MoPt2-type VPt2
functional: r2SCAN
CV,m at 50 K: 22.8 J/(mol K)
CV,m at 100 K: 50.1 J/(mol K)
CV,m at 200 K: 66.9 J/(mol K)
CV,m at 298 K: 71.1 J/(mol K)
CV,m at 600 K: 73.8 J/(mol K)
CV,m at 1000 K: 74.4 J/(mol K)

tetragonal TaFe4Al3(110) (P4/mmm, no. 123), slab thickness = 6.2 Å
functional: PBEsol+DMFT
linear specific heat coefficient γ: 129.44 mJ/(mol K²)

Mg2Ge (P-62m)
functional: r2SCAN
energy above hull (E_hull): 101 meV/atom
atomisation energy per atom: 2.68 eV atom⁻¹
total density of states (TDOS) at EF: 0.15 per eV per atom
band value of the electronic specific heat coefficient: 1.05 mJ/(mol K²)
theoretical density: 3.38 g/cm³
expt.: Mg2Ge (cubic, Fm-3m): density 3.09 g/cm³

tetragonal Ba2MnPd4As3 (P-4m2, no. 115)
functional: r2SCAN
energy above hull (E_hull): 92 meV/atom
atomisation energy per atom: 4.00 eV atom⁻¹
total density of states (TDOS) at EF: 0.50 per eV per atom
band value of the electronic specific heat coefficient: 11.8 mJ/(mol K²)
theoretical density: 7.73 g/cm³

RuPt3 (I4/mmm)
functional: PBEsol+DMFT
linear specific heat coefficient γ: 13.944 mJ/(mol K²)

Rb3Mn2O8 (R-3m)
functional: r2SCAN+U
energy above hull (E_hull): 24 meV/atom
total density of states (TDOS) at EF: 0.38 per eV per atom
band value of the electronic specific heat coefficient: 11.6 mJ/(mol K²)
theoretical density: 3.68 g/cm³

tetragonal BaCoSi(100) (P4/nmm, no. 129), slab thickness = 3.9 Å
functional: PBEsol+DMFT
linear specific heat coefficient γ: 5.418 mJ/(mol K²)

hexagonal Zr2Ir3Al (P63/mmc, no. 194)
functional: r2SCAN
energy above hull (E_hull): 23 meV/atom
atomisation energy per atom: 7.03 eV atom⁻¹
total density of states (TDOS) at EF: 0.68 per eV per atom
band value of the electronic specific heat coefficient: 9.60 mJ/(mol K²)
theoretical density: 13.16 g/cm³
formation energy with SOC: -0.978 eV atom⁻¹

hexagonal LuRu3B2 (P6/mmm, no. 191)
functional: PBEsol+DMFT
linear specific heat coefficient γ: 9.324 mJ/(mol K²)
expt.: Sommerfeld coefficient 15.18 mJ/(mol K²) (from the normal state's specific heat, on a polycrystal)

monoclinic barium disilicate (BaSi2O5) (C2/c, no. 15)
functional: r2SCAN
phonon contribution to the entropy (T = 50 K): 16.8 J/(mol K)
phonon contribution to the entropy (T = 100 K): 47.2 J/(mol K)
phonon contribution to the entropy (T = 200 K): 104.8 J/(mol K)
phonon contribution to the entropy (T = 298 K): 152.0 J/(mol K)
phonon contribution to the entropy (T = 600 K): 259.2 J/(mol K)
phonon contribution to the entropy (T = 1000 K): 352.8 J/(mol K)
expt.: BaSi2O5 (Pnma): standard entropy 36.6 cal/(mol K) (298 K)

tetragonal Hf3MnIr2 (P4/mmm, no. 123)
functional: r2SCAN
atomisation energy per atom: 6.81 eV atom⁻¹
total density of states (TDOS) at EF: 0.40 per eV per atom
band value of the electronic specific heat coefficient: 5.64 mJ/(mol K²)
theoretical density: 16.07 g/cm³
formation energy with SOC: -0.719 eV atom⁻¹

Sc2AuAl (Amm2)
functional: r2SCAN
energy above hull (E_hull): 41 meV/atom
atomisation energy per atom: 4.42 eV atom⁻¹
total density of states (TDOS) at EF: 0.60 per eV per atom
band value of the electronic specific heat coefficient: 5.68 mJ/(mol K²)
theoretical density: 6.47 g/cm³
formation energy with SOC: -0.680 eV atom⁻¹

beta-Ca2SiO4 (P21/c)
functional: a learned potential, harmonic, on a structure that the potential relaxed and DFT didn't
upper edge divided by lower edge of the lowest-frequency gap in the phonon spectrum computed with a machine-learning force field (1 without a gap): 1.06
zero-point energy from a machine-learned potential: 77.1 meV/atom
MLIP vibrational entropy S_vib at 298 K: 123.9 J/(mol K)
expt.: standard entropy 127.6 J/(mol K) (298.15 K, evaluated compilation)

triclinic Na2Ni(SeO4)2·2H2O (P-1, no. 2)
functional: r2SCAN+U
CV,m at 50 K: 57 J/(mol K)
CV,m at 100 K: 141 J/(mol K)
CV,m at 200 K: 245 J/(mol K)
CV,m at 298 K: 306 J/(mol K)
CV,m at 600 K: 388 J/(mol K)
CV,m at 1000 K: 424 J/(mol K)

orthorhombic AgAu (Pmma, no. 51)
functional: PET-OMAD-S (machine-learned potential)
lowest zone-center optical phonon frequency (negative if imaginary): 53.62 cm-1
average linear CTE at room temperature: 13.36 ×10⁻⁶ K⁻¹
Grüneisen coefficient at a temperature of 300 K: 2.244
isobaric heat capacity at room temperature: 50.12 J/(mol K)
absolute entropy at 298.15 K: 89.30 J/(mol K)
expt.: Au0.5Ag0.5 (alloy, Fm-3m): linear thermal expansion coefficient 16.4 10⁻⁶/K (273 to 373 K, weighing in water at several temperatures)

tetragonal Ag4SnSb (P4mm, no. 99)
functional: r2SCAN
energy above hull (E_hull): 69 meV/atom
atomisation energy per atom: 2.82 eV atom⁻¹
total density of states (TDOS) at EF: 0.29 per eV per atom
band value of the electronic specific heat coefficient: 4.08 mJ/(mol K²)
theoretical density: 8.96 g/cm³
formation energy with SOC: 0.064 eV atom⁻¹

triclinic Mn3Pd2Au4 (P-1, no. 2)
functional: r2SCAN
energy above hull (E_hull): 45 meV/atom
atomisation energy per atom: 3.84 eV atom⁻¹
total density of states (TDOS) at EF: 0.31 per eV per atom
band value of the electronic specific heat coefficient: 6.57 mJ/(mol K²)
theoretical density: 13.29 g/cm³
formation energy with SOC: -0.344 eV atom⁻¹

Ca3AuAl3 (C2/m)
functional: r2SCAN
energy above hull (E_hull): 62 meV/atom
atomisation energy per atom: 3.36 eV atom⁻¹
total density of states (TDOS) at EF: 0.64 per eV per atom
band value of the electronic specific heat coefficient: 10.50 mJ/(mol K²)
theoretical density: 3.71 g/cm³
formation energy with SOC: -0.450 eV atom⁻¹

titanite-type CaAlSiO4F
functional: r2SCAN
CV,m at 50 K: 10.4 J/(mol K)
CV,m at 100 K: 40.8 J/(mol K)
CV,m at 200 K: 99.2 J/(mol K)
CV,m at 298 K: 134.4 J/(mol K)
CV,m at 600 K: 176.8 J/(mol K)
CV,m at 1000 K: 190.4 J/(mol K)
expt.: heat capacity 137.4 J/(mol K) (powder, 300 K, DSC)

tetragonal Ni9GeSb2 (P4/mmm, no. 123), under uniaxial strain of -3% in the [001] direction
functional: PBEsol+DMFT
linear specific heat coefficient γ: 24.64 mJ/(mol K²)

cubic Ni2FeO4 (Fd-3m, no. 227)
functional: r2SCAN+U
energy above hull (E_hull): 14 meV/atom
total density of states (TDOS) at EF: 0.37 per eV per atom
band value of the electronic specific heat coefficient: 6.16 mJ/(mol K²)
theoretical density: 5.60 g/cm³

AuBe5 (F-43m)
functional: r2SCAN
CV,m at 50 K: 15.0 J/(mol K)
CV,m at 100 K: 35.4 J/(mol K)
CV,m at 200 K: 80.4 J/(mol K)
CV,m at 298 K: 108.0 J/(mol K)
CV,m at 600 K: 136.8 J/(mol K)
CV,m at 1000 K: 144.6 J/(mol K)

monoclinic Cr2V4S9 (C2/c, no. 15)
functional: r2SCAN
energy above hull (E_hull): 37 meV/atom
atomisation energy per atom: 4.62 eV atom⁻¹
total density of states (TDOS) at EF: 0.40 per eV per atom
band value of the electronic specific heat coefficient: 14.1 mJ/(mol K²)
theoretical density: 3.83 g/cm³

FeB-type titanium monosilicide (TiSi) (Pnma, no. 62)
functional: PBEsol+DMFT
linear specific heat coefficient γ: 1.338 mJ/(mol K²)

Pd2Pt5Si3 (Cmc21)
functional: r2SCAN
energy above hull (E_hull): 58 meV/atom
atomisation energy per atom: 5.71 eV atom⁻¹
total density of states (TDOS) at EF: 0.38 per eV per atom
band value of the electronic specific heat coefficient: 9.0 mJ/(mol K²)
theoretical density: 14.3 g/cm³
formation energy with SOC: -0.619 eV atom⁻¹

Ti2Rh (I4/mmm)
functional: r2SCAN
energy above hull (E_hull): 0.0 meV/atom
atomisation energy per atom: 5.60 eV atom⁻¹
total density of states (TDOS) at EF: 0.40 per eV per atom
band value of the electronic specific heat coefficient: 2.82 mJ/(mol K²)
theoretical density: 7.23 g/cm³
expt.: Ti2Rh (phase not stated): Sommerfeld coefficient 4.74 mJ/(mol K²) (low-temperature specific heat), density 6.76 g/cm³

tetragonal Zr2RuGe2 (P4/mbm, no. 127)
functional: PBEsol+DMFT
linear specific heat coefficient γ: 3.570 mJ/(mol K²)

tetragonal BeCdSn2P4 (I-4, no. 82)
functional: r2SCAN
lowest zone-center optical phonon frequency (negative if imaginary): 82.02 cm-1
average linear CTE at room temperature: 5.238 ×10⁻⁶ K⁻¹
Grüneisen coefficient at a temperature of 300 K: 0.709
isobaric heat capacity at room temperature: 173.84 J/(mol K)
absolute entropy at 298.15 K: 218.48 J/(mol K)

monoclinic Li2Cd5O5 (C2/m, no. 12)
functional: r2SCAN
energy above hull (E_hull): 48 meV/atom
atomisation energy per atom: 3.18 eV atom⁻¹
total density of states (TDOS) at EF: 0.04 per eV per atom
band value of the electronic specific heat coefficient: 1.1 mJ/(mol K²)
theoretical density: 6.79 g/cm³

monoclinic CaY2ScAs4 (P2/m, no. 10)
functional: r2SCAN
energy above hull (E_hull): 87 meV/atom
atomisation energy per atom: 4.77 eV atom⁻¹
total density of states (TDOS) at EF: 0.35 per eV per atom
band value of the electronic specific heat coefficient: 6.48 mJ/(mol K²)
theoretical density: 4.87 g/cm³

hexagonal CaYMg14 (P-6m2, no. 187)
functional: r2SCAN
energy above hull (E_hull): 56 meV/atom
atomisation energy per atom: 1.88 eV atom⁻¹
total density of states (TDOS) at EF: 0.46 per eV per atom
band value of the electronic specific heat coefficient: 17.4 mJ/(mol K²)
theoretical density: 1.98 g/cm³

Pd3In IMC
functional: r2SCAN
ΔV/V on formation from the elements: -10.1 %
ΔHf: -197.6 kJ/mol
energy above competing phases: -30.8 kJ/mol
elastic modulus: 141 GPa
bulk modulus: 161 GPa
shear modulus: 52 GPa